Within DFT (r2SCAN), ZrRhAu (space group P63/mmc) is found to have a wavelength of the reflectance dip of 740 nm and a reflectance at the dip of 44 %.
Within DFT-PBEsol, Zn3Ga (space group R-3m, rhombohedral) is found to have a formation enthalpy of 0.03 eV/atom.
Mo3Cu (space group Pm-3n, cubic) (using the Mo3Pt cell parameters) was studied in WC, where its density of states within about 0.2 eV of the Fermi energy equals 0.863 states/eV per atom.
Within HSE06 with spin–orbit coupling, the junction between ZnS0.6875Te0.3125 and Ge0.90625Sn0.09375, coherently strained to (110)-oriented Ge (remark: this method failed a lab check: barrier for electrons) is found to have a conduction-band offset (Ge0.90625Sn0.09375 minus ZnS0.6875Te0.3125) of -0.210 eV.
Within r²SCAN+rVV10, SiO2(110) (I-42d)/Sm2O2Te(101) is found to have a closest atomic contact across the interface of 1.64 Å.
Within r²SCAN with spin–orbit coupling, valence-band holes in Ti3Sn2O10 (space group Cmm2, orthorhombic) is found to have a Seebeck coefficient (1e+18 cm⁻³ doping, 300 K) of 564 μV/K, a Seebeck coefficient (1e+19 cm⁻³ doping, 300 K) of 367 μV/K, a Seebeck coefficient (1e+20 cm⁻³ doping, 300 K) of 180 μV/K and a Seebeck coefficient (1e+21 cm⁻³ doping, 300 K) of 51 μV/K.
YMg2Pd5 (space group I4/mmm, tetragonal) was studied in DFT (r2SCAN), where its incompressibility equals 120 GPa.
Within DFT-PBEsol, VCo3Al2 (space group P4/mmm, tetragonal) (using the ZrCo3Al2 cell parameters) is found to have a calculated band gap of 0.00 eV.
the MgTi2O5(110)/SrCO3(101) interface was studied in r²SCAN+rVV10 with HSE06 band edges, where its valence-band offset (MgTi2O5 minus SrCO3) equals -0.69 eV and its conduction-band offset (MgTi2O5 minus SrCO3) equals -2.64 eV.
AlSiTe3 (space group P-31m, trigonal) (300 K) was studied in r²SCAN+rVV10, where its median heat-carrier speed in the most thermally conductive direction equals 1.7 km s⁻¹ and its median phonon scattering time for heat-carrying modes in the direction of best heat conduction equals 18 ps.
B_i migration in WC-type tantalum(III) nitride was studied in DFT (r2SCAN), where its migration energy barrier E_m parallel to the (0 0 1) plane equals 0.53 eV and its upper bound for the barrier height of long-range 3-D migration equals 2.64 eV.
BiGaTeO6 (space group P312, trigonal) was studied in DFT (r2SCAN), where its √⟨u²⟩ per Cartesian component for Bi at 298 K equals 0.079 Å, its √⟨u²⟩ per Cartesian component for Ga at 298 K equals 0.070 Å, its √⟨u²⟩ per Cartesian component for Te at 298 K equals 0.060 Å and its √⟨u²⟩ per Cartesian component for O at 298 K equals 0.083 Å.
Te2O5(100)/TeO2(100) was studied in r²SCAN+rVV10, where its interfacial work of separation equals 1.00 J/m^2, its closest atomic contact across the interface equals 1.94 Å and its potential step due to the interface dipole equals 1.98 eV.
Within r²SCAN+rVV10, CuInO2(01-12)/cubic GeTe(110) is found to have an interfacial work of separation of 0.782 J/m^2, a closest atomic contact across the interface of 2.06 Å and a potential step due to the interface dipole of -0.141 eV.
Within DFT (r2SCAN), the La3Ni3Zn(001) surface (space group Cmcm, orthorhombic) (terminated by half a plane of LaNi, with La beneath) is found to have a surface energy γ of 0.94 J/m^2.
Ni5Zn2AlB2 (space group P4/mbm, tetragonal) was studied in DFT (r2SCAN), where its electronic density of states at the Fermi level N(E_F) equals 0.47 per eV per atom.
Within r²SCAN+rVV10 with HSE06 band edges, the NaN3(01-12)/ScAlO3(001) interface is found to have a valence-band offset (NaN3 minus ScAlO3) of -0.25 eV and a conduction-band offset (NaN3 minus ScAlO3) of -1.55 eV.
Within DFT (r2SCAN), Ni3Ge (space group Fm-3m) is found to have a ⟨q_Bader⟩(Ni) of -0.05 e and a ⟨q_Bader⟩(Ge) of 0.16 e.
InFeB2O6 (space group R-3, rhombohedral) (UUD spin structure) was studied in TASK, where its highest spin magnetic moment among all atomic sites equals 4.314 Bohr magnetons.
the GdAuIn(11-21) surface (space group P-62m, hexagonal) (AuIn-terminated, with Gd beneath) was studied in DFT (r2SCAN), where its vacuum work function equals 4.07 eV.
Within r²SCAN+rVV10, CaBi2O4 (space group R-3m, rhombohedral) (remark: without LO-TO splitting) is found to have an ω_max(Γ) of 699 cm-1.
Within DFT (r2SCAN), Sc5ZrPd6 (space group Immm, orthorhombic) is found to have a free-carrier plasma frequency of 5.32 eV, a Fermi-surface rms average of v_F of 5.24 ×10⁵ m/s, an interconnect figure of merit ρλ of 9.84 ×10⁻¹⁶ Ω m², a plasma frequency along the direction where it is lowest of 4.96 eV, a largest principal plasma frequency of 5.54 eV and a resistivity × MFP along the best axis of 9.17 ×10⁻¹⁶ Ω m².
Within r²SCAN+D3(BJ)-ATM, RhAsSe (space group P213) is found to have a min. optical phonon freq. at Γ (imag. as negative) of 129.5 cm-1, a one-third of the trace of the high-frequency dielectric tensor of 18.54, a direction-averaged n(0) of 4.306 and a linear birefringence (e-ray index minus o-ray index) of 0.000.
the CdZnSn2N4(112) surface (space group I-4, tetragonal) was studied in r²SCAN+rVV10 (remark: may be polar), where its surface energy γ equals 2.09 J/m^2.
Within r²SCAN+rVV10, Ga4Al2N5Sb (space group P3m1, trigonal) is found to have a calculated band gap of 0.00 eV.
P on N's site in MgB9N (space group R-3m) was studied in the study of a defect (r²SCAN, against HSE06's band edges), where its energy of formation of the defect with the Fermi energy at the gap centre, in the growth limit that favours it equals 1.74 eV and its E_form (lowest-energy defect site, midgap E_F, growth conditions favouring the defect) equals 1.74 eV.
Within DFT (r2SCAN), Ti6In2H (space group Fm-3m) is found to have a volume of 16.1 Å3/atom.
chromium tetraphosphide (space group C2/m, monoclinic) was studied in DFT (r2SCAN), where its main component V_zz of the EFG tensor at Cr equals 1.58 ×10²¹ V/m², its EFG asymmetry (Cr) equals 0.66, its absolute value of the nuclear quadrupole coupling constant of chromium equals 5.72 MHz and its highest zero-field quadrupole resonance frequency of the Cr nuclei equals 3.06 MHz.
AgWCl6 (space group P-1, triclinic) was studied in r²SCAN+U+rVV10, where its distance to the convex hull equals 6 meV atom⁻¹ and its crystal density equals 4.43 g/cm³.
Within hybrid DFT (HSE06), the 2p3/2 core orbital of zinc in zinc tantalate (space group P4_2/mnm, tetragonal) is found to have a core-electron binding energy (CEBE) measured from the VB top of 1016.21 eV.
Mg2TeSe (space group P3m1) was studied in r²SCAN+rVV10, where its √⟨u²⟩ per Cartesian component for Mg at 298 K equals 0.134 Å, its √⟨u²⟩ per Cartesian component for Te at 298 K equals 0.127 Å and its √⟨u²⟩ per Cartesian component for Se at 298 K equals 0.119 Å.
C6H14O5 (space group P2_1, monoclinic) was studied in r²SCAN+rVV10, where its volume equals 7.5 Å3/atom. As measured, C6H14O5 (P21) has a volume of 7.96 Å³/atom (150 K, diffraction).